First-principles data

| Formula | Space group | Case | observed | Functional | Remark | Result |
|---|---|---|---|---|---|---|
| triclinic CuWO4 | P-1 | - | ordered moment 0.67 μB (triclinic cuproscheelite, for Cu) | r2SCAN meta-GGA | not the ground state | density of electronic states g(E) within roughly 0.4 eV on either side of the Fermi level 0.032 states/eV per atom; electron spin polarization in an energy window around EF -37.42 %; maximum local spin moment 0.681 μ_B |
| Mo3Al8 | C2/m | W substituting for Mo (11-fold site), 1 in 9 | - | r2SCAN meta-GGA | doubtful: the average over energy may be far from the value at the Fermi level itself, and can even change the other way | density of electronic states g(E) within roughly 0.4 eV on either side of the Fermi level 0.170 states/eV per atom |
| TaW8 | I4/mmm | - | - | GGA-PBEsol | doubtful | density of electronic states g(E) within roughly 0.4 eV on either side of the Fermi level 0.457 states/eV per atom |
| As2Si2TaV | P4mm | W_V defect, sublattice concentration 1/4 | - | r2SCAN meta-GGA | - | density of electronic states g(E) within roughly 0.4 eV on either side of the Fermi level 0.244 states/eV per atom |
| IrSi2 | Cmce | - | - | vdW-DF2 | - | density of electronic states g(E) within roughly 0.4 eV on either side of the Fermi level 0.330 states/eV per atom |
| AuCuIn8Ni2 | P422 | - | - | HSE12+SOC | - | density of electronic states g(E) within roughly 0.4 eV on either side of the Fermi level 0.345 states/eV per atom |
| Co2Ru5 | R-3m | Ni_Ru defect (site 3 of 3), 20% Ni doping | - | r2SCAN meta-GGA | - | density of electronic states g(E) within roughly 0.4 eV on either side of the Fermi level 1.117 states/eV per atom; electron spin polarization in an energy window around EF -19.28 %; net spin magnetisation per cell 5.231 μ_B; maximum local spin moment 1.930 μ_B |
| Ge2In3Mg3Ni | P31m | - | - | DFT-LDA | - | density of electronic states g(E) within roughly 0.4 eV on either side of the Fermi level 0.338 states/eV per atom |
| Co4Cr3Fe | I4/mmm | - | - | AM05 | doubtful | density of electronic states g(E) within roughly 0.4 eV on either side of the Fermi level 1.107 states/eV per atom; maximum local spin moment 1.737 μ_B |
| VS (vanadium monosulfide) | P6_3mc | spin-parallel state | - | SOGGA | - | density of electronic states g(E) within roughly 0.4 eV on either side of the Fermi level 0.977 states/eV per atom; electron spin polarization in an energy window around EF 6.55 %; maximum local spin moment 1.960 μ_B |
| ordered Si1.5Ge0.5C | Pmn2_1 | neutral C_i defect, periodic cell with 24 atoms | - | GGA-PBEsol | - | density of electronic states g(E) within roughly 0.4 eV on either side of the Fermi level 0.158 states/eV per atom |
| Sc5Se5Te | P-1 | - | - | AM05 | - | density of electronic states g(E) within roughly 0.4 eV on either side of the Fermi level 0.485 states/eV per atom |
| AgAuIn2 | P2_1/c | 2/2 SL | - | HSE12s+SOC | - | density of electronic states g(E) within roughly 0.4 eV on either side of the Fermi level 0.287 states/eV per atom |
| BSc6Se5 | C2/m | P_Se defect (site 3 of 3), sublattice concentration 1/15 | - | DFT-LDA | - | density of electronic states g(E) within roughly 0.4 eV on either side of the Fermi level 0.415 states/eV per atom |
| La3Sn2Zn2 | Immm | neutral v_Zn defect, periodic cell with 35 atoms | - | GGA-PBEsol | - | density of electronic states g(E) within roughly 0.4 eV on either side of the Fermi level 0.915 states/eV per atom |
| Mo6Se8Y | R-3 | - | - | r²SCAN+SOC | - | density of electronic states g(E) within roughly 0.4 eV on either side of the Fermi level 0.315 states/eV per atom |